First-principles data

We ran hybrid DFT (HSE06) on RbKGe2Cl6 (space group P21, #4) and found that its calculated bandgap energy is 4.5 eV.

We ran DFT (r2SCAN) on CsBeSb (space group P63/mmc, #194) and found that its calculated bandgap energy is 0.6 eV.

We ran DD-r2SCANH with spin-orbit coupling on MgMoO4·H2O (space group Fddd) and found that its calculated bandgap energy is 8.7 eV.

When LiLuO2 (space group Pnma) is calculated with DFT (r2SCAN), the calculated bandgap energy is 4.9 eV.

When NaYCr2O8 (space group I-4m2) is calculated with hybrid DFT (HSE06), the calculated bandgap energy is 3.5 eV.

We ran hybrid DFT (HSE06) on beryllium metaphosphate (BeP2O6) (space group C2, #5) and found that its calculated bandgap energy is 7.8 eV.

When NaCaSbTe3 (space group P3m1, #156) is calculated with DFT (r2SCAN), the calculated bandgap energy is 0.8 eV.

We ran hybrid DFT (HSE06) on thallium(I) orthophosphate (Tl3PO4) (space group Fm-3m, #225) and found that its calculated bandgap energy is 0.7 eV.

We ran PBE+D3(BJ) on a nanosheet of Ga2SeS and found that its calculated bandgap energy is 2.2 eV.

When Cs2In3Br9 (space group P321, #150) is calculated with r2SCAN+rVV10, the calculated bandgap energy is 1.4 eV.

When GeTiO3 (space group Pm-3m, #221) is calculated with DFT-LDA, the calculated bandgap energy is 2.0 eV.

When Sm6O8(O2) (space group C2/m) is calculated with hybrid DFT (HSE06) (remark: 4f levels left out), the calculated bandgap energy is 5.2 eV.

We ran HSE06@PBE on wurtzite ZnSe (space group P63mc) (at 1 GPa) and found that its calculated bandgap energy is 2.5 eV. Experiment gives ZnSe (wurtzite, P63mc) at ambient pressure a band gap of 2.8 eV (0 K, direct).

We ran WC on IrHg2 (space group P4/mmm, #123) and found that its calculated bandgap energy is 0.0 eV.

We ran DFT (r2SCAN) on MnFePt2 (space group P4/mmm, #123) and found that its calculated bandgap energy is 0.0 eV.

We ran DFT (PBE) on zinc-blende GaP (space group F-43m) and found that its calculated bandgap energy is 1.6 eV. As measured, it has a band gap of 2.2 eV (zincblende, 300 K).

We ran DFT (r2SCAN) on GdNiGe (space group Pnma, #62) and found that its calculated bandgap energy is 0.0 eV.

We ran DFT (PBE) on CsRhS2 (space group R3m, #160) and found that its calculated bandgap energy is 1.1 eV.

When Cs2Po (space group Fm-3m, #225) is calculated with hybrid DFT (HSE06), the calculated bandgap energy is 2.2 eV.

We ran DFT (r2SCAN) on Tl2Mn(TeO3)2 (space group R-3m) and found that its calculated bandgap energy is 1.8 eV.

When Tl3PbCl5 (space group P212121, #19) is calculated with hybrid DFT (HSE06), the calculated bandgap energy is 4.1 eV.

When CsRbLi6S4 (space group Cm, #8) is calculated with hybrid DFT (HSE06), the calculated bandgap energy is 4.2 eV.

When ThMnFe (space group Imma) is calculated with DFT (r2SCAN), the calculated bandgap energy is 0.0 eV.

We ran hybrid DFT (HSE06) on LiW3Se3 (space group Pmna) and found that its calculated bandgap energy is 0.0 eV.

We ran hybrid DFT (HSE06) on MoSi2N4 (space group P63/mmc, #194) and found that its calculated bandgap energy is 2.3 eV. As measured, MoSi2N4 (P-6m2) has a band gap of 1.94 eV (film, 2D layer grown by CVD).

When PdPtS2 (space group P-4m2) is calculated with DFT (r2SCAN), the calculated bandgap energy is 0.2 eV.

We ran DFT (PBEsol) on NaCl-type rubidium iodide and found that its calculated bandgap energy is 3.8 eV. Experiment gives it a band gap of 6.1 eV (rocksalt).

We ran hybrid DFT (HSE06) on cobaltite (cobalt arsenic sulfide) and found that its calculated bandgap energy is 1.8 eV. As measured, it has a band gap of 0.5 eV (cobaltite).

When LaInTe2 (space group R-3m, #166) is calculated with hybrid DFT (HSE06), the calculated bandgap energy is 0.6 eV.

We ran hybrid DFT (HSE06) on Ca2BrClF2 (space group P4mm, #99) and found that its calculated bandgap energy is 6.8 eV.

We ran DFT (PBE) on delta′-dititanium nitride (space group I41/amd, #141) and found that its calculated bandgap energy is 0.0 eV.

When USb2O6 (space group C2/m, #12) is calculated with DFT (r2SCAN), the calculated bandgap energy is 1.5 eV.